Calculated properties

r2SCAN predicts that NiTiGe (P6̄2m) (under biaxial strain of +0.8% in the (101̄0) plane) has a calculated E_g of 0.00 eV.
r2SCAN predicts that B₄PoO₈ (C2/c) has a calculated E_g of 4.38 eV.
r2SCAN gives Al₂MgGeN₄ (Pc) a calculated E_g of 3.80 eV.
PBE0 gives CuBiOSe (P4/nmm) a calculated E_g of 1.75 eV. In experiments on it, the band gap is 0.8 eV (tetragonal ZrCuSiAs type, powder, 300 K, UV-Vis diffuse reflectance).
r2SCAN predicts that Ni5Pd5Pt2 (C2/m) has a calculated E_g of 0.00 eV.
HSE06 predicts that Ca2Ir3AlSi4 (P-4m2) has a calculated E_g of 0.00 eV.
r2SCAN gives La₃BC₃ (Cmcm) a calculated E_g of 0.00 eV.
HSE06 gives VSn₂La₁₂NaO₂₄ (R3̄) a calculated E_g of 3.30 eV.